{"formula": "DySiO", "sg": "R-3m, rhombohedral", "xc": "r2SCAN+rVV10", "shear modulus [GPa]": 73, "Young modulus [GPa]": 183}
{"formula": "1T-MnSe2", "case": "(0001) in-plane biaxial strain of +1.5%", "xc": "PBEsol+DMFT", "largest screened d-shell local moment in the paramagnetic phase [Bohr magnetons]": 3.167, "max. instantaneous d moment [Bohr magnetons]": 3.401}
{"formula": "AsS", "sg": "P212121, orthorhombic", "xc": "r2SCAN+rVV10", "K/G": 1.79, "P-wave velocity VP [km s⁻¹]": 2.24, "transverse sound velocity [km s⁻¹]": 1.27, "average acoustic velocity [km s⁻¹]": 1.41, "θ_Debye [K]": 139, "minimum lattice thermal conductivity [W/m·K]": 0.29}
{"formula": "Co2Ni9Ga", "sg": "P4/mmm", "xc": "DFT (r2SCAN)", "ε2 at 3 eV excluding the intraband (Drude) term": 12, "ε2 at 5 eV excluding the intraband (Drude) term": 4.5}
{"formula": "Pb2Se5", "sg": "P21212", "case": "level: amset-hse06, length: 12, thickness: 3, oxide: 0.7, gates: 2, supply: 0.6, off: -8", "xc": "hybrid DFT (HSE06)", "min(1/τ_POP,e, 1/τ_POP,h) [per ps]": 89.7}
{"formula": "MgAl2Te4", "sg": "I-42m, tetragonal", "xc": "r2SCAN+rVV10 and r2SCAN", "Fröhlich polaron coupling constant for holes": 0.733, "Eb (hole polaron) [meV]": 26, "m* (hole polaron) [m₀]": 0.74, "mean longitudinal optical phonon energy [meV]": 36}
{"formula": "AgZn2WO6", "sg": "P21/c, monoclinic", "xc": "DFT (r2SCAN)", "effective mass of electrons [m₀]": 1.50}
{"formula": "C18H14N4O2", "sg": "P-1, triclinic", "xc": "r2SCAN+SOC", "VB spin splitting [meV]": 0.00, "valence-band spin-splitting constant [eV Å]": 0.00, "conduction band spin-splitting energy [meV]": 0.00, "conduction-band spin-splitting coefficient α [eV Å]": 0.00}
{"formula": "Ca4YS5", "sg": "I4/mmm, tetragonal", "xc": "DFT (r2SCAN)", "shear modulus [GPa]": 47.2, "Young modulus [GPa]": 115, "transverse contraction ratio": 0.22, "density [g/cm³]": 3.02, "bulk modulus (K) [GPa]": 68.3, "universal anisotropy index A^U": 0.44}
{"formula": "MgPdZn4", "sg": "F-43m, cubic", "xc": "DFT (r2SCAN)", "number of electrons in occupied 4d states per Pd atom": 9.6, "occupied Pd 4d band centre relative to EF [eV]": -3.04, "number of electrons in occupied 3d states per Zn atom": 10, "occupied Zn 3d band centre relative to EF [eV]": -7.89}
{"formula": "YRhBN", "sg": "P4/nmm, tetragonal", "xc": "DFT (r2SCAN)", "shear modulus [GPa]": 90.6, "Young modulus [GPa]": 236, "transverse contraction ratio": 0.30, "density [g/cm³]": 7.10, "bulk modulus (K) [GPa]": 199, "universal anisotropy index A^U": 0.34}
{"formula": "SrBiO3", "sg": "P21/c, monoclinic", "case": "N_O defect, 4e site (0.23, 0.69, 0.45), in equilibrium with the decomposition products of the host", "xc": "r2SCAN with HSE06 band edges", "remark": "further charges may be stable", "formation energy for EF in the middle of the band gap [eV]": 4.77}
{"formula": "Ta3Ga2 (110) surface", "sg": "P4/mbm, tetragonal", "case": "terminated by half a layer of Ta2Ga2, with Ga beneath", "xc": "DFT (r2SCAN)", "surface formation energy [J m-2]": 2.83}
{"formula": "ZrCuAl2", "sg": "R-3m", "xc": "DFT (r2SCAN)", "optical reflectivity R at 450 nm [%]": 54, "optical reflectivity R at 550 nm [%]": 54, "optical reflectivity R at 633 nm [%]": 55, "optical reflectivity R at 650 nm [%]": 56}
{"formula": "La2ScIn3", "sg": "P4/mmm, tetragonal", "xc": "DFT (r2SCAN)", "11 component of the elastic stiffness tensor in Voigt notation [GPa]": 67.6, "12 component of the elastic stiffness tensor in Voigt notation [GPa]": 47.8, "13 component of the elastic stiffness tensor in Voigt notation [GPa]": 48.4, "33 component of the elastic stiffness tensor in Voigt notation [GPa]": 84.6, "44 component of the elastic stiffness tensor in Voigt notation [GPa]": 43.7, "66 component of the elastic stiffness tensor in Voigt notation [GPa]": 45.7}
{"formula": "Sr2CaMoO6", "sg": "C2/m, monoclinic", "xc": "DFT (r2SCAN)", "energy spacing of the two uppermost valence bands [eV]": 0.08}
{"formula": "V3Sb2", "sg": "C2/m, monoclinic", "xc": "DFT (r2SCAN)", "root-mean-square displacement of vanadium atoms along a at 298 K [Å]": 0.073, "√⟨u_b²⟩ of V at 298 K [Å]": 0.074, "root mean square atomic displacement (V, ∥ c, 298 K) [Å]": 0.074, "root-mean-square displacement of antimony atoms along a at 298 K [Å]": 0.074, "√⟨u_b²⟩ of Sb at 298 K [Å]": 0.078, "root mean square atomic displacement (Sb, ∥ c, 298 K) [Å]": 0.074}
{"formula": "Sc6C2NSe3", "sg": "C2/m", "xc": "DFT (r2SCAN)", "PDOS(EF) of scandium 3d orbitals per eV per atom of Sc": 0.40, "PDOS(EF) of carbon 2p orbitals per eV per atom of C": 0.038, "PDOS(EF) of nitrogen 2p orbitals per eV per atom of N": 0.026, "PDOS(EF) of selenium 4p orbitals per eV per atom of Se": 0.043}
{"formula": "HfZrSb", "sg": "Pnma", "xc": "DFT (r2SCAN)", "N(EF) with SOC [per eV per atom]": 0.75}
{"formula": "C6H13NO4", "sg": "P2/c, monoclinic", "xc": "r2SCAN+rVV10", "number of electrons in occupied 2p states per N atom": 2.3, "band center ε_2p − E_VBM of occupied N states [eV]": -6.23}
{"formula": "Ti2Ni2In (100) surface", "sg": "P42/mnm, tetragonal", "xc": "the study of adsorption in HSE06 (starting from r2SCAN's structures)", "Ead of N using HSE06 [eV]": -2.12, "Ead of O using HSE06 [eV]": -2.69, "HSE06 adsorption energy difference ΔE_N* − ΔE_O* [eV]": 0.565}
{"formula": "Y5AuZn2", "sg": "I4/mcm, tetragonal", "xc": "DFT (r2SCAN)", "calculated SOC-corrected band gap [eV]": 0.00}
{"formula": "HgZn2Te3", "sg": "C2221, orthorhombic", "xc": "Stillinger-Weber (force field)", "min. optical phonon freq. at Γ (imag. as negative) [1/cm]": 51.55}
{"formula": "Y3MgN", "sg": "Pmmm", "xc": "DFT (r2SCAN)", "electric field gradient Vzz at Mg [×10²¹ V/m²]": 1.54, "electric field gradient asymmetry η at the magnesium nucleus": 0.21, "size of the Mg NMR quadrupolar coupling CQ [MHz]": 7.43, "max. NQR freq. (Mg) [MHz]": 2.21, "electric field gradient Vzz at N [×10²¹ V/m²]": -1.32, "electric field gradient asymmetry η at the nitrogen nucleus": 0.25}
{"formula": "Na2GaBSe4", "sg": "I-4, tetragonal", "xc": "DFT (r2SCAN)", "effective mass of electrons [m₀]": 0.27}
{"formula": "LiLaBi", "sg": "P63/mmc, hexagonal", "xc": "r2SCAN+rVV10", "intraband plasma frequency [eV]": 2.62, "root-mean-square Fermi velocity [×10⁵ m/s]": 3.21, "product of electrical resistivity ρ and carrier mean free path λ [×10⁻¹⁶ Ω m²]": 25.0, "lowest free-carrier plasma energy [eV]": 2.21, "plasma frequency along the direction where it is highest [eV]": 3.30, "product of resistivity and electron mean free path along the most favourable axis [×10⁻¹⁶ Ω m²]": 14.7}
{"formula": "Sc3NiPd2", "sg": "P4/mmm, tetragonal", "xc": "DFT (r2SCAN)", "size of the Pd NMR quadrupolar coupling CQ [MHz]": 10.5, "max. NQR freq. (Pd) [MHz]": 3.15}
{"formula": "FeRh4Zn2In", "sg": "P4/mmm, tetragonal", "xc": "DFT (r2SCAN)", "real part of the dielectric function at 633 nm": 1.7, "Im(ε) at 633 nm": 25}
{"formula": "CaScSeS", "sg": "R3m", "xc": "SevenNet-0 (machine-learned potential)", "remark": "without LO-TO splitting", "highest-frequency Γ mode without LO–TO splitting [1/cm]": 238}
{"formula": "tetragonal MgF2", "lab value": "volume 10.88 Å³/atom (diffraction)", "xc": "DFT (r2SCAN)", "cell volume per atom [Å³/atom]": 10.8}
{"formula": "Ba3GeO", "sg": "Imma", "xc": "DFT (PBEsol)", "bulk elastic modulus [GPa]": 42}
{"formula": "BaTiP2O8", "sg": "P-3m1", "xc": "SevenNet-0+D3(BJ) (machine-learned potential)", "formation energy per atom [eV/atom]": -2.80}